Calculations on the (3 1 1) surface plane of Cu3Au-type Pt3V (4.7 Å film) with PBEsol+DMFT yield a coefficient of the T-linear term in the electronic heat capacity of 9.916 mJ/(mol K²).
With PBEsol+DMFT, we obtain for Ba2NbO6Ru [P4/mmm, tetragonal] (P4/mmm order with 67% unlike pairs) a coefficient of the T-linear term in the electronic heat capacity of 12.59 mJ/(mol K²).
Calculations on MoPtAl [Cmmm] with PBEsol+DMFT yield a coefficient of the T-linear term in the electronic heat capacity of 4.296 mJ/(mol K²).
With PBEsol+DMFT, we obtain for the (0 0 1) surface plane of CoGa2Ti [Cmcm, orthorhombic] (6.2 Å film) a coefficient of the T-linear term in the electronic heat capacity of 9.392 mJ/(mol K²).
Calculations on AlN2Ta2V [P4/nmm, tetragonal] with PBEsol+DMFT yield a coefficient of the T-linear term in the electronic heat capacity of 7.212 mJ/(mol K²).
With PBEsol+DMFT, we obtain for a (110)-oriented film of IrW (about 8 Å thick ({100} on the underlying cubic axes), with Ni for the outermost Ir) a coefficient of the T-linear term in the electronic heat capacity of 3.406 mJ/(mol K²).
Calculations on AlCoSc3 [P63/mmc, hexagonal] (on the lattice of Sc3CoIn) with PBEsol+DMFT yield a coefficient of the T-linear term in the electronic heat capacity of 12.265 mJ/(mol K²).
With PBEsol+DMFT, we obtain for MoNbS6Sn [P3m1, trigonal] a coefficient of the T-linear term in the electronic heat capacity of 10.395 mJ/(mol K²).
With PBEsol+DMFT, we obtain for Os3Pd4 [C2/m, monoclinic] (on the lattice of Fe3Pd4) a coefficient of the T-linear term in the electronic heat capacity of 16.639 mJ/(mol K²).
With PBEsol+DMFT, we obtain for a 2D form of Hf3S10V2 [C2/m, monoclinic] (1 layer) a coefficient of the T-linear term in the electronic heat capacity of 48.63 mJ/(mol K²).
Calculations on AlNb3 [P4/mmm, tetragonal] (+1.5% shear strain between [110] and [001]) with PBEsol+DMFT yield a coefficient of the T-linear term in the electronic heat capacity of 7.508 mJ/(mol K²). In the lab, unstrained AlNb3 (Pm-3n) shows a Sommerfeld coefficient of 36 mJ/(mol K²) (by heat capacity).
With PBEsol+DMFT, we obtain for NbTa4 [R-3m, rhombohedral] a coefficient of the T-linear term in the electronic heat capacity of 15.095 mJ/(mol K²).
Calculations on I2PdTe [P21/m, monoclinic] with PBEsol+DMFT yield a coefficient of the T-linear term in the electronic heat capacity of 0.620 mJ/(mol K²).
Calculations on TaMoCuPt [Pmmm] with PBEsol+DMFT yield a coefficient of the T-linear term in the electronic heat capacity of 11.108 mJ/(mol K²).
Calculations on the (1 0 0) surface plane of CoIr3 [I4/mmm, tetragonal] (3.7 Å film) with PBEsol+DMFT yield a coefficient of the T-linear term in the electronic heat capacity of 89.08 mJ/(mol K²).
With PBEsol+DMFT, we obtain for Al6Fe [Cmcm, orthorhombic] a coefficient of the T-linear term in the electronic heat capacity of 5.971 mJ/(mol K²).
With PBEsol+DMFT, we obtain for Hf2N4NbV [Cm, monoclinic] a coefficient of the T-linear term in the electronic heat capacity of 7.520 mJ/(mol K²).
Calculations on HfTe4V [P-3m1, trigonal] (1 + 1 superlattice) with PBEsol+DMFT yield a coefficient of the T-linear term in the electronic heat capacity of 32.250 mJ/(mol K²).
Calculations on Ti3Ir3Ge2Si [P-62m] with PBEsol+DMFT yield a coefficient of the T-linear term in the electronic heat capacity of 24.579 mJ/(mol K²).
With PBEsol+DMFT, we obtain for Ta4CrFe3 [I4/mmm] (I4/mmm order with 50% unlike pairs) a coefficient of the T-linear term in the electronic heat capacity of 38.880 mJ/(mol K²).
With PBEsol+DMFT, we obtain for MoW5 [P-3m1, trigonal] (on the lattice of Ta5Mo) a coefficient of the T-linear term in the electronic heat capacity of 7.176 mJ/(mol K²).
Calculations on Co8V [I4/mmm, tetragonal] with PBEsol+DMFT yield a coefficient of the T-linear term in the electronic heat capacity of 78.894 mJ/(mol K²).
With PBEsol+DMFT, we obtain for the (11-20) surface plane of LaMgNi2P2 [P-3m1, trigonal] (7.9 Å film) a coefficient of the T-linear term in the electronic heat capacity of 10.224 mJ/(mol K²).
With PBEsol+DMFT, we obtain for Co3NbTi2 [P4/mmm, tetragonal] a coefficient of the T-linear term in the electronic heat capacity of 17.502 mJ/(mol K²).
Calculations on Heusler AlCo2Nb [Fm-3m, cubic] with PBEsol+DMFT yield a coefficient of the T-linear term in the electronic heat capacity of 27.020 mJ/(mol K²).
With PBEsol+DMFT, we obtain for FeYZn5 [P4/mmm, tetragonal] (remark: not the ground state) a coefficient of the T-linear term in the electronic heat capacity of 34.167 mJ/(mol K²).
Calculations on AlGa3Ni4Y8 [I4/mmm, tetragonal] with PBEsol+DMFT yield a coefficient of the T-linear term in the electronic heat capacity of 27.55 mJ/(mol K²).
Calculations on Ge2Si4TaTi2 [C222, orthorhombic] with PBEsol+DMFT yield a coefficient of the T-linear term in the electronic heat capacity of 7.029 mJ/(mol K²).
Calculations on C2NbTaW2 [Pm, monoclinic] with PBEsol+DMFT yield a coefficient of the T-linear term in the electronic heat capacity of 5.790 mJ/(mol K²).
Calculations on Pd6SbY [P4/mmm, tetragonal] with PBEsol+DMFT yield a coefficient of the T-linear term in the electronic heat capacity of 11.968 mJ/(mol K²).
Calculations on C3Hf3N2V2 [I4/mmm, tetragonal] with PBEsol+DMFT yield a coefficient of the T-linear term in the electronic heat capacity of 15.21 mJ/(mol K²).
Calculations on Ba2ZrNbO6 [Fm-3m] (at 2 GPa) with PBEsol+DMFT yield a coefficient of the T-linear term in the electronic heat capacity of 8.70 mJ/(mol K²).